First-principles data

| Compound | Space group | Case | Theory | Remark | Result | observed |
|---|---|---|---|---|---|---|
| Ba5Bi2OS | P4/mmm | - | r2SCAN+rVV10 | - | distance to the next valence band 0.00 eV | - |
| SrGa2S4 | I422 | at 300 K | r2SCAN | - | median free path (heat carriers) 23 nm; median speed (heat carriers) 2.7 km/s; median lifetime (heat carriers) 7.5 ps | - |
| Cs2LiAl3F12 | R-3m | V(Li) | r2SCAN with HSE06 band edges | further charges may be stable | unpaired electrons (charge 0) 1; unpaired electrons (charge -1) 0.00 | - |
| CdSiSb2 | I-42d | P on Si's site | r2SCAN+rVV10 with HSE06 band edges | further charges may be stable | zero phonon line (hole capture at charge -1) 0.64 eV; relaxation energy (hole capture at charge -1) 0.63 eV | - |
| Gd2Co17 | R-3m | - | r2SCAN | - | absorption of a small sphere in water (400 to 700 nm) 12 μm²/μm³; absorption of a small sphere in water (700 to 1350 nm) 4.5 μm²/μm³ | - |
| RuPdAl2 | Fm-3m | - | r2SCAN | - | states at the Fermi level per eV per atom of its element (Ru 4d) 0.71; states at the Fermi level per eV per atom of its element (Pd 4d) 0.26; states at the Fermi level per eV per atom of its element (Al 3p) 0.16 | - |
| diamond cubic Si | Fd-3m | Al on Si's site next to Ge on Si's site | r2SCAN | - | binding energy (positive if they attract) (Al_Si(-1) + Ge_Si(0) → Al_Si–Ge_Si(-1)) 0.07 eV | - |
| weberite-type Ho3TaO7 | - | - | r2SCAN | - | hole mass (along a) 1.2 m_e; hole mass (along b) 2.7 m_e; hole mass (along c) 3.4 m_e | - |
| 10H-zinc sulphide | - | P(S), 2b site (1/3, 2/3, 0.88), under the growth conditions most favorable for the defect | r2SCAN with HSE06 band edges | - | formation energy with Fermi level at valence band top (charge +1) 0.99 eV; formation energy with Fermi level at valence band top (charge 0) 1.19 eV; formation energy with Fermi level at valence band top (charge -1) 2.33 eV | - |
| Fr2FeF6 | I4/mmm | - | r2SCAN+U | - | mean Bader charge (Fr) 0.96 e; mean Bader charge (Fe) 2.22 e; mean Bader charge (F) -0.69 e | - |
| IrCoGe2 | Fm-3m | Si(Ge), 1 out of 16 | PBEsol | doubtful: the average over energy may be far from the value at the Fermi level itself, and can even change the other way | density of states within about 0.4 eV of the Fermi level 0.646 states/eV per atom; spin polarisation near the Fermi level -29.17 % | - |
| Au3Cu | Pm-3m | - | PBEsol | - | volume 15.7 Å³/atom | volume 17.07 Å³/atom (diffraction) |
| Mg5TiPt6 | Immm | - | r2SCAN | metallic, and in good metals electrons carry most of the heat | bulk over shear modulus 2.18; longitudinal sound speed 4.44 km/s; transverse sound speed 2.37 km/s; mean sound speed 2.65 km/s; Debye temperature 316 K; minimum lattice thermal conductivity 0.82 W/(m K) | - |
| pyrochlore yttrium pyrogermanate | Fd-3m | wavelength: 193, thickness: 2000, diameter: 50, bias: 3, gap: G0W0, bands: semilocal | a photodiode's simulation (drift-diffusion, with G0W0's gap and AMSET on r2SCAN's bands) | - | photodiode bandwidth 8.65 GHz; quantum efficiency at 193 nm 100 %; bandwidth-efficiency product 8.65 GHz; saturation current density 1275.3 A/cm² | - |
| In6MoO12 | R-3 | Tb on In's site, in the growth that favours it most | r2SCAN with HSE06 band edges | further charges may be stable | formation energy with Fermi level at valence band top (charge 0) 0.65 eV | - |
| amorphous Hf0.54Nb0.24Zr0.22O2.12 | - | - | r2SCAN+rVV10 | a learned potential made the glass | electronic dielectric constant 4.73; static dielectric constant 22.5 | - |
| BaTbAgS3 | C2/m | - | r2SCAN+rVV10 | 4f levels left out | energy above hull 21 meV/atom; density 5.65 g/cm³ | - |
| SrTiV2O8 | P-3m1 | - | HSE06 | - | calculated least direct gap 3.76 eV; calculated band gap with spin-orbit coupling 3.75 eV | - |
| HfZr3Sb2P2 | P3m1 | neutral V(Hf), 32-atom simulation cell | r2SCAN | - | density of states within about 0.4 eV of the Fermi level 0.429 states/eV per atom | - |
| Yb2Pt | Pnma | - | r2SCAN | - | calculated band gap 0.00 eV | - |
| Co4NiAg3 | Pmm2 | Fe(Ni), 1 out of 4 | r2SCAN | - | lattice constant a 2.649 Å; lattice constant b 8.425 Å; lattice constant c 4.885 Å; mean distance from the doped site to its 10 nearest neighbours 2.557 Å; change in volume per atom 0.723 % | - |
| CuAu8As | P-31m | - | PBEsol | - | bulk modulus 129 GPa | - |
| KUVO6 | P21/c | - | HSE06 | - | calculated band gap 3.88 eV | - |
| Sr2LuNbO6 | P21/c | - | r2SCAN | - | mean Bader basin volume (Sr) 16.4 Å³; mean Bader basin volume (Lu) 11.5 Å³; mean Bader basin volume (Nb) 8.8 Å³; mean Bader basin volume (O) 14.1 Å³ | - |